Simulation summary

When BiSnMoO₆ (P4₂nm) is calculated with r2SCAN+U, the mean Bi Bader volume is 17.1 Å³, the mean Sn Bader volume is 10.3 Å³, the mean Mo Bader volume is 9.9 Å³ and the mean O Bader volume is 13.6 Å³. When Ti₄InSn (P6̄m2) is calculated with DFT (LDA), the ΔEf is -0.32 eV atom⁻¹. When LiLa2Rh4As3 (P-4m2) is calculated with DFT-r2SCAN, the average net Bader charge per Li atom is 0.84 e, the average net Bader charge per La atom is 1.57 e, the average net Bader charge per Rh atom is -0.65 e and the average net Bader charge per As atom is -0.46 e. We ran DFT-HSE06 on Pt in place of Ti at the interface of TiN(111) on 4H-SiC(0001) (3.05×10¹⁴ per cm²) (remark: the contact is strongly strained; a lone dopant may differ; an idealized interface; the same calculation in r2SCAN failed its lab check on Si and Ge) and found that its relative energy (Ti site in the 2nd atomic layer of TiN vs. main interface site) is 0.00 eV and its E(Ti site, bulk TiN) − E(main interface site) is -0.17 eV. When NiAl (Pmmn) is calculated with DFT-PBEsol, the mean atomic volume is 11.9 A^3/atom. In experiments on NiAl (Pm-3m), the volume is 11.96 Å³/atom (diffraction). When C14H12MnNO3 (P-1) is calculated with r2SCAN+rVV10, the K0 is 12 GPa. We ran r2SCAN with HSE06 band edges on a missing O atom (v_O) in Mg₂GeO₄ (Imma) (Wyckoff position 8i (0.22, 0.25, 0.0)) and found that its E_ZPL (hole capture, initial charge +1) is 3.08 eV, its structural relaxation energy after a defect of charge +1 captures a hole is 1.39 eV, its mean phonon energy of the q → q + 1 hole-capture transition with q = +1 is 58 meV, its lower limit of the Huang-Rhys parameter for hole capture at q = +1 is 24.1, its ΔEb (classical, nonradiative hole capture, q = +1) is 0.51 eV and its emission peak energy for radiative hole capture in charge state +1 is 1.68 eV. We ran r2SCAN+rVV10 on BaGeS₂ (P2₁/c) (at 300 kelvin) and found that its third-order force as a percentage of the second-order force for classical thermal displacements is 20, its four-phonon share of heat-carrying phonon scattering in per cent is 13 and its 100 × κC/(κP + κC) is 14. When C20H13N3S (P-1) is calculated with r2SCAN+rVV10 shifted to the HSE06 gap, the energy at which direct absorption first reaches 1 per micrometre is 3.18 eV, the calculated absorption onset relative to the band gap is 0.01 eV, the energy at which direct absorption first reaches 10 per micrometre is 3.26 eV, the linear absorption coefficient (direct transitions, 589 nm) is 0.00 per μm and the η_max of an ideal 0.5 μm thick solar cell (direct transitions only) is 3.0 %. When Ba₂MnO₄ (Pnma) is calculated with r2SCAN+U, the C44 is 17.8 GPa, the C55 is 29.3 GPa and the C66 is 15.4 GPa. We ran DFT-r2SCAN on the 121Sb Mössbauer resonance in Ni₃Fe₂Sb(PO₄)₆ (R3) and found that its Sb isomer shift δ (vs. InSb) is 9.32 mm/s, its e²qQ for Sb is -0.03 mm/s, its EFG tensor eigenvalue Vzz for Sb is 0.063 ×10²¹ V/m² and its EFG asymmetry parameter η at the Sb site is 0.00. We ran PBE+D3 on NaBrO₃ (P2₁3) and found that its shear modulus of a randomly oriented polycrystal is 18.0 GPa, its orientation-averaged Young's modulus is 45.2 GPa, its polycrystalline Poisson's ratio ν is 0.253, its c11 is 58.7 GPa, its c12 is 16.4 GPa and its c13 is 16.4 GPa. Experimentally, it has a shear modulus of 16.69 GPa (cubic, single crystal, 300 K, Hill average of single-crystal constants, adiabatic, ultrasonic pulse), a Poisson's ratio of 0.263 (cubic, single crystal, 300 K, Hill average of single-crystal constants, adiabatic, ultrasonic pulse), a C11 of 54.5 GPa (cubic, single crystal, 298 K) and a C12 of 19.1 GPa (cubic, single crystal, 298 K).